First-principles data

With r²SCAN, we obtain for the N_O-H_i complex in anatase titanium dioxide in I4_1/amd, No. 141 (remark: the host may rearrange around N_O–H_i(+8); N_O–H_i(+8) may not be converged; the host may rearrange around N_O(+7); N_O(+7) may not be converged) a binding energy of the complex for N_O^{•••••••} + H_i^{•} → (N_O–H_i)^{••••••••} (positive if bound) of -0.19 eV.

Calculations on ZnAl2Zr6N9 in R3m with r²SCAN yield a net magnetization of 0.00 Bohr magnetons per atom.

Calculations on Sn7Ni2Ba3 in Cmmm, No. 65 with r²SCAN yield a volume-normalised absorption cross-section of a small spherical particle in water over 400–700 nm of 17 μm²/μm³ and a volume-normalised absorption cross-section of a small spherical particle in water over 700–1350 nm of 6.3 μm²/μm³.

With r²SCAN, we obtain for SnGa5 in Cmmm, No. 65 a volume-normalised absorption cross-section of a small spherical particle in water over 400–700 nm of 2.6 μm²/μm³ and a volume-normalised absorption cross-section of a small spherical particle in water over 700–1350 nm of 0.95 μm²/μm³.

Calculations on Cs4UO11C3 in C2/c, No. 15 with r²SCAN yield a bulk modulus B0 of 25 GPa.

Calculations on PdBiSbO6 in P312, No. 149 (at 600 K) with r²SCAN yield a κ_lat of 3.5 W/mK, an isotopically pure κph of 3.5 W/mK, a lattice thermal conductivity of a polycrystal with 100 nm grains of 2.9 W/mK, a thermal diffusivity α (lattice only) of 1.2 mm²/s, an isochoric heat capacity Cv of 2.91 MJ/(m³ K) and a heat-capacity-weighted anharmonic linewidth-to-frequency ratio in percent of 2.3.

Calculations on CuBa4 in Fdd2, No. 43 with r²SCAN yield a calculated density of 3.676 g/cm³, an average nearest-neighbour interatomic distance of 3.204 Å, a unit-cell edge length a of 15.15 Å, a length of lattice vector b of 15.77 Å, a unit-cell parameter c of 9.270 Å and a mean bond length between the Cu site and its 6 nearest neighbours of 3.225 Å.

With r²SCAN, we obtain for AuAgPt2 in P4mm, No. 99 a volume-normalised absorption cross-section of a small spherical particle in water over 400–700 nm of 17 μm²/μm³ and a volume-normalised absorption cross-section of a small spherical particle in water over 700–1350 nm of 3.5 μm²/μm³.

With r2SCAN with HSE06 band edges, we obtain for K on In's site in bixbyite In2O3 in Ia-3 (site 8a at 0 0 0, in the growth that favours it most) a formation energy with the Fermi level at midgap of 4.69 eV.

With r2SCAN+U shifted to the HSE06 gap, we obtain for Rh3MnNa3O8 in R-3m, No. 166 a refractive index perpendicular to the c axis at 589 nm of 2.65 and an index of refraction along c at a wavelength of 589 nm of 2.12.

With r²SCAN, we obtain for a (001)-oriented MoDyO4Cl surface in C2/m, No. 12 (Cl termination above Dy, 2 O, O and Mo) (remark: 4f levels left out) an energy of occupied surface states above the valence band maximum of 0.62 eV and a mean in-plane tensile surface stress of 0.2 N/m.

With r²SCAN, we obtain for Ba4Pt2Ag5 in P2/m an imaginary part of the interband dielectric function at 0.5 eV of 33, an imaginary part of the interband dielectric function at 0.75 eV of 32, an imaginary part of the interband dielectric function at 1 eV of 17, an imaginary part of the interband dielectric function at 1.25 eV of 17, an imaginary part of the interband dielectric function at 1.5 eV of 15 and an imaginary part of the interband dielectric function at 2 eV of 11.

Calculations on Sc6Sb5Se in C2/m, No. 12 with the bands' velocities (r2SCAN, with PBEsol's spin-orbit correction) yield a Drude plasma energy at the r2SCAN level, with any correction for the spin-orbit interaction of 3.06 eV.

Calculations on RbV2SbO8 in Pnma with r2SCAN + SOC yield a spin-splitting energy ΔE (VB) of 0.00 meV, a spin-splitting coefficient αVB of 0.00 eV Å, a conduction band spin-splitting energy of 0.00 meV and a conduction-band spin-splitting constant α of 0.00 eV Å.

Calculations on Ir2MgSr2 in Immm, No. 71 with r²SCAN yield an elastic stiffness C44 of 26.0 GPa, an elastic stiffness C55 of 34.9 GPa and an elastic stiffness C66 of 37.9 GPa.

With r2SCAN with HSE06 band edges, we obtain for a C49-TiSi2/Si(111) stack, with interfacial Sb (remark: this method failed its lab check) an electron injection barrier of 0.36 eV and a hole injection barrier of 0.76 eV.

Calculations on UAg2LiS4 in P2/m, No. 10 with r²SCAN yield a maximum integrated spin magnetization within an atomic sphere of 1.25 Bohr magnetons.

With PBEsol, we obtain for La8Se3O in Cm, No. 8 a volume of 31.1 A^3/atom.

Calculations on HfSb in P2_13, No. 198 with r²SCAN yield a temperature coefficient of resistivity at room temperature of 0.35 % per K, an electrical resistivity at 77 K of 3.9 μΩ·cm, a resistivity of a 8 nm nanowire along the most favorable of the three axes at room temperature of 40 μΩ·cm, a 300 K current-weighted mean free path of conduction electrons of 8.9 nm, a τ_Drude (300 K) of 13 fs and an electronic thermal conductivity κe at room temperature estimated using the Wiedemann-Franz law of 34 W/mK.

In experiments on Mg5Si2O8F2 (P21/c), the volume is 10.29 Å³/atom (296 K, diffraction). With the RPA on the volume (on r2SCAN's orbitals), we obtain for Mg5Si2O8F2 in P2_1/c, No. 14 an equilibrium volume V0 within the random phase approximation (RPA) of 10.48 A^3/atom.

With r²SCAN, we obtain for KTeOF3 in P4_2/n, No. 86 a highest polar LO phonon frequency of 708 cm⁻¹.

Calculations on AsTe3 in R-3m, No. 166 with r2SCAN+rVV10 yield an ε′(633 nm) of -35 and an Im(ε) at 633 nm of 4.4.

With r²SCAN, we obtain for ZnAu2Pd in P4/mmm, No. 123 a minimum Au–Au interatomic distance of 2.80 Å and a shortest Pd–Zn distance of 2.80 Å.

With r²SCAN, we obtain for Ga2AuPtY in P4/nmm, No. 129 an Y 4d partial density of states at the Fermi level per eV per Y atom of 0.79, a Pt 5d partial density of states at the Fermi level per eV per Pt atom of 0.24, an Au 5d partial density of states at the Fermi level per eV per Au atom of 0.11, a Ga 4s partial density of states at the Fermi level per eV per Ga atom of 0.033 and a Ga 4p partial density of states at the Fermi level per eV per Ga atom of 0.44.